{"formula": "monoclinic BeF₄Sr", "sg": "P2₁/c", "xc": "DFT (r2SCAN)", "remark": "without LO-TO splitting", "highest optical phonon frequency at Γ [cm-1]": 941}
{"formula": "monoclinic AuBiO₆Sr₂", "sg": "C2/m", "xc": "DFT (r2SCAN)", "maximum polar-mode LO frequency ω_LO [cm-1]": 692}
{"formula": "orthorhombic Ag₂AuCu₅", "sg": "Cmmm", "xc": "DFT (r2SCAN)", "mean interatomic distance between silver and its 12 nearest neighbouring atoms [Å]": 2.691}
{"formula": "tetragonal O₆SbScTa", "sg": "P4₂nm", "xc": "DFT (r2SCAN)", "ε″ (interband, 0.5 eV)": 17, "ε″ (interband, 0.75 eV)": 5.6, "ε″ (interband, 1 eV)": 0.93, "ε″ (interband, 1.25 eV)": 0.00, "ε″ (interband, 1.5 eV)": 0.01, "ε″ (interband, 2 eV)": 3.9}
{"formula": "hexagonal CaGaIn", "sg": "P6₃mc", "xc": "DFT (r2SCAN)", "C11 [GPa]": 110, "C12 [GPa]": 37.7, "C13 [GPa]": 20.5, "C33 [GPa]": 80.0, "C44 [GPa]": 49.6}
{"formula": "CaTiTeO6", "sg": "P21", "xc": "DFT (r2SCAN)", "atomic volume [Å3/atom]": 12.2}
{"formula": "α-Cr₂O₄Sr", "case": "(201) surface plane, terminated by Sr (out of SrO₈), with 8 O (out of SrO₈) and Sr₂Cr₈ beneath, from the bulk band edges", "xc": "hybrid DFT (HSE06)", "E_vac − E_VBM [eV]": 5.67}
{"formula": "monoclinic Li₃O₄V", "sg": "C2/m", "case": "at the lattice parameters of Li₃NbO₄", "expt.": "unstrained Li3O4V (Pmn21): optical gap = 3.87 eV (single crystal, UV-visible transmission edge)", "xc": "GW (G0W0@r2SCAN)", "theoretical lowest direct bandgap [eV]": 2.675}
{"formula": "triclinic CaO₈Se₂U", "sg": "P1̄", "xc": "HSE06+D3", "formation energy per atom [eV/atom]": -2.12}
{"formula": "Pr2MgNi2", "sg": "P4/mbm", "xc": "DFT (r2SCAN)", "plasma frequency [eV]": 3.20, "square root of the mean-square Fermi velocity [×10⁵ m/s]": 3.65, "resistivity–mean free path product (ρλ) [×10⁻¹⁶ Ω m²]": 18.7, "minimum plasma frequency [eV]": 2.98, "ω_p,max [eV]": 3.59, "figure of merit ρλ along the optimal transport axis [×10⁻¹⁶ Ω m²]": 14.2}
{"formula": "Mg5Bi2", "sg": "C2/c", "xc": "r2SCAN+rVV10", "Fermi-level density of states [per eV per atom]": 0.38}
{"formula": "SrAg5Ge2", "sg": "Immm", "xc": "DFT (r2SCAN)", "bulk modulus K [GPa]": 71}
{"formula": "triclinic C₁₀H₁₀Br₂HgN₆O₂", "sg": "P1̄", "xc": "r2SCAN+rVV10", "electric field gradient V_zz at O [×10²¹ V/m²]": -13.9, "quadrupole asymmetry parameter for oxygen": 0.44, "abs(C_Q) for O [MHz]": 8.57, "frequency of the uppermost O NQR line [MHz]": 2.48, "electric field gradient V_zz at Br [×10²¹ V/m²]": 31.5, "quadrupole asymmetry parameter for bromine": 0.48}
{"formula": "monoclinic AgCuIn₂Se₂Te₂", "sg": "C2", "xc": "r2SCAN+rVV10", "formation energy per atom [eV/atom]": -0.41}
{"formula": "tetragonal As₄GaIn₄Sb", "sg": "I4̄m2", "xc": "DFT-PBEsol", "formation energy per atom [eV/atom]": -0.16}
{"formula": "monoclinic La₄NiPt₃Si₄", "sg": "C2", "case": "P = 1.5 GPa", "xc": "MACE-MPA-0 (machine-learned potential)", "atomic volume [Å3/atom]": 21.7}
{"formula": "tetragonal Co₄Ga₅Rh", "sg": "P4/mmm", "case": "-1% [001] uniaxial strain", "xc": "DFT-PBEsol", "a-axis lattice constant [Å]": 2.899, "c-axis lattice parameter [Å]": 14.09, "calculated density [g/cc]": 9.643, "average distance from each atom to its closest neighbor [Å]": 2.474, "shortest Ga–neighbor distance in the first coordination shell [Å]": 2.459, "longest center-to-vertex distance in the Ga coordination polyhedron [Å]": 3.099}
{"formula": "orthorhombic Al₂As₂BP", "sg": "Immm", "xc": "hybrid DFT (HSE06)", "lowest Γ-point phonon frequency excluding acoustic modes (imaginary reported as negative) [cm-1]": -525.8}
{"formula": "monoclinic NiRh₂Ru₂", "sg": "C2/c", "xc": "DFT (r2SCAN)", "distance between the nearest nickel and rhodium atoms [Å]": 2.61, "distance between the nearest ruthenium and rhodium atoms [Å]": 2.61}
{"formula": "MgFe2O4", "sg": "Cmcm", "xc": "r2SCAN+U", "r.m.s. amplitude of vibration of oxygen parallel to the a axis at 298 K [Å]": 0.072, "r.m.s. amplitude of vibration of oxygen parallel to the b axis at 298 K [Å]": 0.070, "rms displacement of O along c at 298 K [Å]": 0.077}
{"formula": "MnS2", "sg": "Pnnm", "case": "(120) surface", "xc": "r2SCAN+rVV10", "surface energy per unit area [J/m²]": 0.36}
{"formula": "cubic Cl₃CsPb", "xc": "r2SCAN with spin–orbit coupling", "undoped Seebeck coefficient at 600 K in the density-of-states scattering model [μV/K]": 162, "undoped Seebeck coefficient at 900 K in the density-of-states scattering model [μV/K]": 118}
{"formula": "tetragonal MoRhZr₆", "sg": "I4/mmm", "xc": "DFT (r2SCAN)", "ε″ (interband, 3 eV)": 18, "ε″ (interband, 5 eV)": 9.8}
{"formula": "Mg3FeAl8Si10O36", "sg": "C2", "xc": "r2SCAN+U", "theoretical E_g (direct) [eV]": 3.51}
{"formula": "K3La3US8", "sg": "R-3m", "xc": "r2SCAN+rVV10", "U local moment [Bohr magnetons]": 1.89}
{"formula": "rhombohedral GaRh₃Y₂", "sg": "R3̄m", "xc": "DFT (r2SCAN)", "electron-phonon interaction constant λ_el-ph": 0.34, "percentage of the electron-phonon coupling constant λ from the three lowest branches [%]": 37, "superconducting critical temperature T_c [K]": 0.00, "anisotropic superconducting transition temperature [K]": 0.00, "electronic heat capacity coefficient renormalised by electron-phonon coupling [mJ/(K² mol of formula units)]": 8.4, "total DOS at the Fermi level (both spins) [per eV per atom]": 0.44}
{"formula": "CdZn4S5", "sg": "P3m1", "case": "Al on Zn's site, site 1b at 1/3 2/3 0.7", "xc": "r2SCAN with HSE06 band edges", "(0/+1) defect level above the top of the valence band [eV]": 2.52, "donor ionization energy (0/+1) [eV]": 0.05}
{"formula": "MgScAlO4", "sg": "Imma", "expt.": "MgScAlO4 (R-3m): refractive index = 1.7489 (at 1690 nm, along c, Mueller-matrix ellipsometry)", "xc": "r2SCAN shifted to the HSE06 gap", "long-wavelength refractive index": 1.80, "high-frequency dielectric constant": 3.22, "index of refraction n for 589 nm light": 1.82, "birefringence in the long-wavelength limit": 0.028, "589 nm birefringence": 0.030, "Abbe coefficient": 53}
{"formula": "TiNiP", "sg": "Pnma", "xc": "DFT (r2SCAN)", "shear elastic modulus [GPa]": 106, "modulus of elasticity [GPa]": 271}
{"formula": "monoclinic CoNi", "sg": "C2", "xc": "DFT (r2SCAN)", "Fermi-level density of states [per eV per atom]": 0.92}
{"formula": "VNi6Zn", "sg": "P4/mmm", "xc": "DFT (r2SCAN)", "electric field gradient V_zz at V [×10²¹ V/m²]": 0.73, "quadrupole asymmetry parameter for vanadium": 0.00, "abs(C_Q) for V [MHz]": 0.914, "frequency of the uppermost V NQR line [MHz]": 0.196, "electric field gradient V_zz at Zn [×10²¹ V/m²]": 0.74, "quadrupole asymmetry parameter for zinc": 0.00}
{"formula": "I-42d MgGeAs2(110) on I-42d CdSiAs2(110)", "xc": "r2SCAN+rVV10 with dielectric-dependent hybrid r2SCAN band edges", "remark": "not checked against measurements", "valence band step from CdSiAs₂ to MgGeAs₂ [eV]": -0.16, "conduction band step from CdSiAs₂ to MgGeAs₂ [eV]": -0.02}